Simulation summary

C2 Si1 Ta1 (space group P-4m2); PBEsol; min. optical phonon freq. at Γ (imag. as negative): 187.8 cm-1
IrTe₂ (iridium ditelluride) (space group P-3m1), two-dimensional crystal, 3-layer; LDA; electron work function: 5.1 eV [observed: IrTe2 (P-3m1): work function 5.3 eV (single crystal, (001) face, 298 K, photoemission secondary-electron edge)]
Ba₂N (dibarium nitride) (space group P-3m1); r2SCAN+rVV10; theoretical density: 4.62 g/cm3; cohesive energy Ec: 3.72 eV per atom; density of states at the Fermi level: 0.60 per eV per atom
Al1 As2 Sc1 (space group P3m1); PET-MAD-S 1.6 (machine-learned potential); Hill shear modulus: 12.08 GPa; Young's modulus (Voigt–Reuss–Hill average): 34.03 GPa; stiffness matrix element C11: 86.40 GPa; stiffness matrix element C12: 45.28 GPa; stiffness matrix element C13: 48.44 GPa; stiffness matrix element C33: 99.29 GPa
K1 O6 W2 (space group Fm-3m); r2SCAN; cell volume per atom: 13 Å³ per atom
Cu1 Na1 O1 (space group I4/mmm); r2SCAN, of the electrons alone, at long wavelengths; optical anisotropy Δn: 0.218; n: 2.097
WSe₃ (tungsten triselenide) (space group P6/mmm); PBE+U; computed energy gap: 0.0 eV
C1 Nb1 Si1 (space group P4/nmm); PBEsol (remark: without LO-TO splitting); highest phonon wavenumber at q = 0 (without LO–TO splitting): 695 cm-1
ThNI (space group P4/nmm); HSE06; cell volume per atom: 27 Å³ per atom
InAl2P2As (space group P3m1); PET-MAD-S 1.6 (machine-learned potential); min. optical phonon freq. at Γ (imag. as negative): 58.45 cm-1; average lattice thermal conductivity at 300 K: 24.65 W/m·K; κ_lat ⊥ c at 300 K: 29.80 W/m·K; lattice thermal conductivity κL along c at 300 K: 14.37 W/m·K; average lattice thermal conductivity of the isotopically pure crystal at 300 K: 24.68 W/m·K
AlPO₄ (aluminum orthophosphate) (space group Cmcm), element: O; r2SCAN; mean O 1s core-level shift due to screening: 3.09 eV
CrB-type nickel monoboride, (001) in-plane biaxial strain of +2%; r2SCAN; cell volume per atom: 8 Å³ per atom [observed: unstrained NiB (Cmcm): volume 8.02 Å³/atom (diffraction)]
Hg2 O4 U1 (space group C2/m); r2SCAN+rVV10; theoretical density: 11.03 g/cm3; energy relative to competing phases: 7 meV per atom; cohesive energy Ec: 4.69 eV per atom
ordered Ta₀.₅Nb₀.₅N (space group P-3m1), (10-10) slab, film 5.1 angstroms in thickness; PBEsol (remark: doubtful: it includes the strain energy of another functional's geometry); surface energy σ: 2.5 J m-2
Li₂CN₂ (dilithium cyanamide) (space group I4/mmm), (001) in-plane biaxial strain of +1.5%; PET-MAD-S 1.6 (machine-learned potential); cell volume per atom: 12 Å³ per atom [observed: unstrained Li2CN2 (I4/mmm): volume 11.78 Å³/atom (diffraction)]
HfMoN2 (space group P-6m2); PBEsol; min. optical phonon freq. at Γ (imag. as negative): 154.7 cm-1